Sc₃Ti₅N₈ (#166) by PBEsol+DMFT => largest lasting moment of a d shell in the paramagnet 0.128 μB, largest instantaneous moment of a d shell 1.420 μB, mass enhancement of the quasiparticles 1.157
Cs₃KCd₂F₉ (#164) by r²SCAN => plasma frequency 0.61 eV, rms Fermi velocity 1.00 ×10⁵ m/s, resistivity times mean free path 146 ×10⁻¹⁶ Ω m², lowest plasma frequency 0.44 eV, highest plasma frequency 0.68 eV, resistivity times mean free path along best axis 125 ×10⁻¹⁶ Ω m²
La₂Ni₄AgSi₃ (#115) by r²SCAN => interband ε2 (0.5 eV) 74, interband ε2 (0.75 eV) 34, interband ε2 (1 eV) 23, interband ε2 (1.25 eV) 19, interband ε2 (1.5 eV) 16, interband ε2 (2 eV) 17
Y₂WMoC₃ (#8) by r²SCAN => interband ε2 (3 eV) 12, interband ε2 (5 eV) 8.7
Mg₂SiGeO₆ (#1), ε_[001] = -0.75%, uniaxial by rigid-ion Morse (force field) (remark: doubtful: it relaxed to a cell whose proportions differ from the given one's by over 8%) => energy relative to the unstrained cell 0.276 meV/atom, uniaxial stress, positive in tension -1.100 GPa
NiPt₃Al (#63) by r²SCAN => states at the Fermi level per eV per atom of its element (Ni 3d) 1.02, states at the Fermi level per eV per atom of its element (Pt 5d) 0.44, states at the Fermi level per eV per atom of its element (Al 3p) 0.15
TlSnNb₂S₄ (#187) by r2SCAN+rVV10 => energy of formation -1.04 eV/atom
MnAl₃ (112) (#139) by r²SCAN => adsorption energy of Cl by r2SCAN -1.02 eV
Ni₈Ir (#139) by r²SCAN => highest mode slope 2.6 cm-1/GPa, highest mode Gruneisen parameter 2.13, least Gruneisen parameter of modes from 50 cm-1 1.4, bulk modulus 230 GPa
Y₆Ga₂S (#14) by r²SCAN => plasma frequency 1.24 eV, rms Fermi velocity 2.01 ×10⁵ m/s, resistivity times mean free path 71.4 ×10⁻¹⁶ Ω m², lowest plasma frequency 0.99 eV, highest plasma frequency 1.42 eV, resistivity times mean free path along best axis 58.2 ×10⁻¹⁶ Ω m²
CrCo₂InC (#123) by r²SCAN => electrons per atom (filled shells, In 5p) 2.4, band centre from the Fermi level (filled shells, In 5p) -3.77 eV, electrons per atom (filled shells, C 2p) 3.4, band centre from the Fermi level (filled shells, C 2p) -5.28 eV
RbYSTe (#160), keeping the CsYSTe lattice by LAK => calculated band gap 1.78 eV
Nb₆NiSn₂ (#189) by r²SCAN => resistivity times mean free path along worst axis 40.2 ×10⁻¹⁶ Ω m²
Sr2Al2O5 (Ima2), Ti on Al's site, site 4a at 0 0 0.5 by HSE (remark: further charges may be stable) => transition level above valence band (+1/0) 2.96 eV, transition level below conduction band (+1/0) 1.61 eV
a-O₆₀In₄₀, Nᵢ center, site mean, εF = ε_VBM, chemical potential taken from the total energy of the N₂ molecule by r²SCAN (remark: the same calculation in HSE06 failed its lab check; a learned potential made the glass) => formation energy (charge +1) 1.81 eV, formation energy (charge 0) 3.43 eV, formation energy (charge -1) 5.27 eV, formation energy (charge -2) 7.17 eV, formation energy (charge -3) 8.83 eV
strontium tetraborate (#31), electron carriers by r2SCAN+SOC => Seebeck coefficient at 600 K (doping 1e+18 per cm³) -639 μV/K, Seebeck coefficient at 600 K (doping 1e+19 per cm³) -442 μV/K, Seebeck coefficient at 600 K (doping 1e+20 per cm³) -252 μV/K, Seebeck coefficient at 600 K (doping 1e+21 per cm³) -103 μV/K
ordered FeAs₀.₅P₁.₅ (#6) by r²SCAN (remark: signs depend on the cell's orientation) => Pockels coefficient (r51) -0.34 pm/V, Pockels coefficient (r53) -0.31 pm/V, Pockels coefficient (r23) -0.22 pm/V, Pockels coefficient (r42) -0.01 pm/V
Ta₄NiGe (#97) by r²SCAN => interband ε2 (0.5 eV) 61, interband ε2 (0.75 eV) 66, interband ε2 (1 eV) 44, interband ε2 (1.25 eV) 34, interband ε2 (1.5 eV) 26, interband ε2 (2 eV) 18
cobalt dioxide (#58) by r²SCAN => mean linear thermal expansion at 300 K in the full quasi-harmonic approximation by r2SCAN 7.1 10⁻⁶/K, share of the positive part of the expansion at 300 K that modes with a negative Grüneisen parameter cancel, by r2SCAN 0.00 %, mismatch of the mean linear thermal expansion from 300 to 1000 K with 11 × 10⁻⁶/K by r2SCAN 1.8 10⁻⁶/K
CuHg₂ScSe₄ (#82) by TASK (remark: doubtful) => hole mass (harmonic mean over directions) 1.421 m_e
Hf₃NbC₂N₂ (#166) by r²SCAN => density 12.03 g/cm³, energy above competing phases 13 meV/atom, cohesive energy 7.74 eV/atom, states at Fermi level 0.27 per eV per atom
WMo₂Te₄Se₂ (#156) by r2SCAN+rVV10 => density 7.83 g/cm³
ThPo₂I₂ (#12) by r2SCAN+rVV10 => energy above hull 0.0 meV/atom, cohesive energy 3.88 eV/atom, density 7.29 g/cm³, formation energy with spin-orbit coupling -1.003 eV/atom
Sc₃ZrAl₄ (#51) by r²SCAN => plasma frequency 2.59 eV, rms Fermi velocity 2.92 ×10⁵ m/s, resistivity times mean free path 22.9 ×10⁻¹⁶ Ω m², lowest plasma frequency 2.09 eV, highest plasma frequency 3.02 eV, resistivity times mean free path along best axis 16.6 ×10⁻¹⁶ Ω m²
CuPtSbSe3 (P212121) by r²SCAN => electron mass (along b) 0.32 m_e, electron mass (along c) 0.47 m_e, electron mass (along a) 0.48 m_e
SrCaMn₂Bi₂H₂ (01-13) (#156) by r²SCAN (remark: may be polar) => surface energy 0.59 J/m2
L12 VPd₃ by r2SCAN-L => volume 14.8 Å³/atom; vs lab value: VPd3 (I4/mmm): volume 14.34 Å³/atom (diffraction)
SrV₄N₂Se₄ (#123) by the learned potential PET-OMATPES, at its own relaxed structure and not DFT's => volume in a learned potential, at its own relaxed structure 19.83 Å³ per atom, formation energy in a learned potential, at its own relaxed structures -1.228 eV per atom, energy above rivals in a learned potential, at its own relaxed structures 129 meV per atom
Y₆Mg₅In (#65) by r²SCAN => reflectance (450 nm) 52 %, reflectance (550 nm) 53 %, reflectance (633 nm) 54 %, reflectance (650 nm) 54 %
tetragonal Ta₄N₅(001) on cubic Lu₂Ti₂O₇(100) by r2SCAN+rVV10 (remark: this method failed a lab check: work of separation) => work of separation 1.65 J/m²
HfRhBi (F-43m), electrons by r2SCAN+SOC (remark: The undoped crystal's own electrons and holes change the coefficient by 10 μV/K or more up to 10¹⁸ per cm³ at 600 K and up to 10¹⁹ at 900 K, and the second set's often at heavier doping and lower temperature too. Those values hang on the gap, and on giving electrons and holes the same relaxation time. HSE06 gives these bands a gap of 0.76 eV) => Seebeck coefficient at 600 K (doping 1e+18 per cm³) -397 μV/K, Seebeck coefficient at 600 K (doping 1e+19 per cm³) -228 μV/K, Seebeck coefficient at 600 K (doping 1e+20 per cm³) -111 μV/K, Seebeck coefficient at 600 K (doping 1e+21 per cm³) -112 μV/K
NaGaP₂Se₆ (#163) by r2SCAN+rVV10 => nearest neighbours (P–Se) 2.20 Å, nearest neighbours (Ga–Se) 2.63 Å, nearest neighbours (Na–Se) 2.94 Å